Simulation summary

Nd3Sb5O12 (space group #217) by r²SCAN → B0 64 GPa
EuCa3Zn2 (space group #99) by PET-OMat-S (machine-learned potential) → B0 22 GPa
Ni4IrZn5 (space group #123) by r²SCAN → B0 180 GPa
CrTaO4 (space group Cmmm) by r2SCAN+U → B0 237 GPa; vs experimental value: CrTaO4 (alloy, P42/mnm): bulk modulus 181 GPa
Y3As2Se (space group #71) by r2SCAN+rVV10 → B0 85 GPa
Ti5Nb2Mn9Zn2 (space group #1) by r²SCAN → B0 81 GPa
Y2In5Ge (space group Pmmm) by r²SCAN → B0 63 GPa
Sc3Co7B2 (space group #166) by r²SCAN → B0 163 GPa
Y2RhPtAl4 (space group #38) by r²SCAN → B0 99 GPa
Ca2AlTaO6 (space group #225) by GAM → B0 173 GPa
LaYNb4Ru6 (space group #139) by PBEsol → B0 169 GPa
PdRh2Se4 (space group #227) by r2SCAN+rVV10 → B0 114 GPa